First-principles data

With r2SCAN+rVV10, we obtain for amorphous Si26.6Al5Zr4.6B2.3O37.5N24 (remark: a learned potential made the glass) a mass density (ρ) of 3.071 g cm⁻³, an elastic modulus (E) of 131.744 GPa, a mean cationic coordination number ⟨CN⟩ of 4.190, an avg. bond length of 1.766 Å and a per-atom formation energy of -2.219 eV/atom.
With DFT (r2SCAN), we obtain for SrAg3Ti4O12 (space group Im-3) a bulk modulus of 208 GPa.
With r2SCAN+rVV10 with HSE06 band edges, we obtain for Fm-3m CaF2(110) on R-3 CaSnO3(01-12) a barrier height for holes going from CaF2 to CaSnO3 of -2.52 eV and a barrier height for electrons going from CaSnO3 to CaF2 of 2.17 eV.
Calculations on the (101) face of CsLuO2 (space group I-42d) with DFT (r2SCAN) yield a surface energy γ of 0.81 J m⁻².
Calculations on a dilute Sc solute in CaIr3Si7 (space group R-3c) with DFT (r2SCAN) (remark: it replaces Ca; with a chemical potential of -2.0 eV for the replaced atom) yield an enthalpy of solution from the pure element of -2.79 eV.
Calculations on Sn2Si11C (space group Imm2) with PET-OMat-S (machine-learned potential) yield a volume of 20.5 Å³/atom.
With r2SCAN+SOC, we obtain for ZnGaSnSb3 (space group Imm2) (remark: doubtful) a N(E) within ~0.4 eV of E_F of 0.064 states/eV per atom.
Calculations on p-type transport in Sr2LaTaO6 (space group P2_1/c) with r2SCAN+SOC (remark: The holes are so heavy that they may hop rather than move in bands, which the calculation assumes) yield a Seebeck coefficient α for a doping density of 1e+18/cm³ at 900 K of 857 μV K⁻¹, a Seebeck coefficient α for a doping density of 1e+19/cm³ at 900 K of 659 μV K⁻¹, a Seebeck coefficient α for a doping density of 1e+20/cm³ at 900 K of 460 μV K⁻¹ and a Seebeck coefficient α for a doping density of 1e+21/cm³ at 900 K of 262 μV K⁻¹.
Calculations on Ag2Cr3TaS8 (space group P1) with DFT (r2SCAN) yield a Cr-site μ_spin magnitude (incl. SOC) of 2.69 μ_B.
With DFT (r2SCAN), we obtain for Ru4Al3B2 (space group P4/mmm) an absorption cross section per unit volume of a small sphere in water from 400 to 700 nm of 11 μm²/μm³ and an absorption cross section per unit volume of a small sphere in water from 700 to 1350 nm of 5.3 μm²/μm³.
With DFT (r2SCAN), we obtain for Rb6AgF8 (space group P-1) a magnetisation μ_0M of 0.038 T.
Calculations on WN2 (space group P6_422) with DFT (r2SCAN) yield a number of 5d electrons per tungsten atom in filled states of 3.4, an occupied W 5d band center relative to the valence band maximum of -3.97 eV, a number of 2p electrons per nitrogen atom in filled states of 4.0 and an occupied N 2p band center relative to the valence band maximum of -2.77 eV.
With DFT (r2SCAN), we obtain for BaSm2PtO5 (space group P4/mbm) a bulk modulus of 143 GPa.
With DFT (r2SCAN), we obtain for Ba2YNbO6 (space group Pn-3) a volume of 15.1 Å³/atom. When Ba2YNbO6 (Fm-3m) is measured, the volume is 14.99 Å³/atom (diffraction).
With DFT (r2SCAN), we obtain for CaTi2O4-type MgAl2O4 (-0.5% uniaxial strain along [001]) a min. optical phonon freq. at Γ (imag. as negative) of 116.5 cm⁻¹, a mean clamped-ion dielectric constant of 3.087 and a direction-averaged n(0) of 1.757. In the lab, unstrained MgAl2O4 (Fd-3m) shows an electronic permittivity of 3 (square of refractive index). In the lab, unstrained MgAl2O4 (spinel, Fd-3m) shows a refractive index of 1.719 (ceramic, at 546 nm).
Calculations on W2MoSiC4 (space group P3m1) with DFT (r2SCAN) yield a N(E) within ~0.4 eV of E_F of 0.493 states/eV per atom.
Calculations on Ti_Nb[0] in HfNbTi3C5 (space group R3m) (40-atom cell, from the pure elements) with DFT-PBEsol yield a defect formation enthalpy ΔH_f of -0.55 eV.
With MACE-MPA-0 (machine-learned potential), we obtain for Mg5Ni (space group P4/mmm) a min. optical phonon freq. at Γ (imag. as negative) of 88.08 cm⁻¹.
Calculations on Sc3Ge4 (space group Cmcm) with DFT (r2SCAN) yield a G of 58.2 GPa, an elastic modulus (E) of 144 GPa, a Poisson's coefficient ν of 0.24, a calculated density of 5.32 g cm⁻³, a bulk modulus under hydrostatic loading of 90.4 GPa and a Ranganathan–Ostoja-Starzewski anisotropy index of 0.15.
With DFT (r2SCAN), we obtain for Mg3Au4Ga7 (space group C2/m) a volume of 18.1 Å³/atom.
Calculations on HfTa3C4 (space group Pm-3m) with DFT (r2SCAN) yield an electron-phonon interaction constant λ_el-ph of 0.82, a relative contribution of the three lowest phonon branches to λ of 40 %, a critical temperature for superconductivity of 8.1 K, a T_c^aniso of 8.7 K, a McMillan superconducting critical temperature of 9.4 K and a critical temperature T_c estimated with the Allen–Dynes equation of 9.9 K.
Calculations on VCrGaC (space group P-3m1) with DFT (r2SCAN) yield a net spin moment of 0.00 μB/atom.
With r2SCAN+rVV10, we obtain for CsHgTaCl6 (space group P312) a mean atoms-in-molecules (AIM) basin volume for Cs of 39.3 Å3, a mean atoms-in-molecules (AIM) basin volume for Hg of 41.7 Å3, a mean atoms-in-molecules (AIM) basin volume for Ta of 10.9 Å3 and a mean atoms-in-molecules (AIM) basin volume for Cl of 31.7 Å3.
Calculations on Cu2CoSiO5 (space group C2/m) with r2SCAN+U yield a G of 44.1 GPa, an elastic modulus (E) of 118 GPa, a Poisson's coefficient ν of 0.34, a calculated density of 4.75 g cm⁻³, a bulk modulus under hydrostatic loading of 117 GPa and a Ranganathan–Ostoja-Starzewski anisotropy index of 1.8.
With r2SCAN+rVV10, we obtain for the Ti3SiC2 (0001)/Cu2O (111) interface a shortest interfacial contact distance of 1.98 Å and an interfacial dipole of 0.45 eV.
With r2SCAN+rVV10, we obtain for amorphous (Zr0.61Ti0.39)O2 (remark: a learned potential made the glass) a minimum thermal conductivity κ_min at 300 K from the Cahill model of 1.2 W/(m·K), a high-T Cahill-Watson-Pohl minimum thermal conductivity of 1.4 W/(m·K), a P-wave velocity V_P of 6.38 km s⁻¹ and a shear wave velocity of 3.30 km s⁻¹.
Calculations on TiFe4Al8 (space group I4/mmm) with DFT (r2SCAN) yield an interband contribution to ε_2 at 0.5 eV of 72, an interband contribution to ε_2 at 0.75 eV of 43, an interband contribution to ε_2 at 1 eV of 30, an interband contribution to ε_2 at 1.25 eV of 27, an interband contribution to ε_2 at 1.5 eV of 22 and an interband contribution to ε_2 at 2 eV of 15.
Calculations on Sc2Rh5AlB2 (space group P4/mbm) with DFT (r2SCAN) yield a ħω_p (intraband, unscreened) of 2.60 eV, a minimum principal-axis bare plasma energy ħω_p,min of 2.09 eV, a solar absorptance of an opaque sample of 49 %, a daylight transmittance of a 10 nm film of 25 % and an interband ε_2 averaged over 800–2500 nm of 27.
Calculations on Ba3YRhO6 (space group R-3c) (at 600 K) with DFT (r2SCAN) yield a median mean free path of heat-carrying phonons of 14 nm, a median velocity of the phonons responsible for heat conduction of 2.7 km s⁻¹ and a median τ_ph (heat carriers) of 5.0 ps.
Calculations on RhPdIn2 (space group Fm-3m) with DFT-PBEsol yield a bulk modulus of 156 GPa.
Calculations on K2Hf(BO3)2 (space group R-3m) with DFT (r2SCAN) yield an EFG tensor eigenvalue V_zz for K of 1.72 ×10²¹ V/m², an EFG asymmetry (K) of 0.00, an unsigned quadrupole coupling constant (QCC) of K of 2.50 MHz, a highest NQR transition frequency for K of 1.25 MHz, an EFG tensor eigenvalue V_zz for Hf of 3.59 ×10²¹ V/m² and an EFG asymmetry (Hf) of 0.00.
Calculations on CdB2O4 (space group Cccm) with PBEsol+D3(BJ) yield a computed direct band gap of 3.053 eV.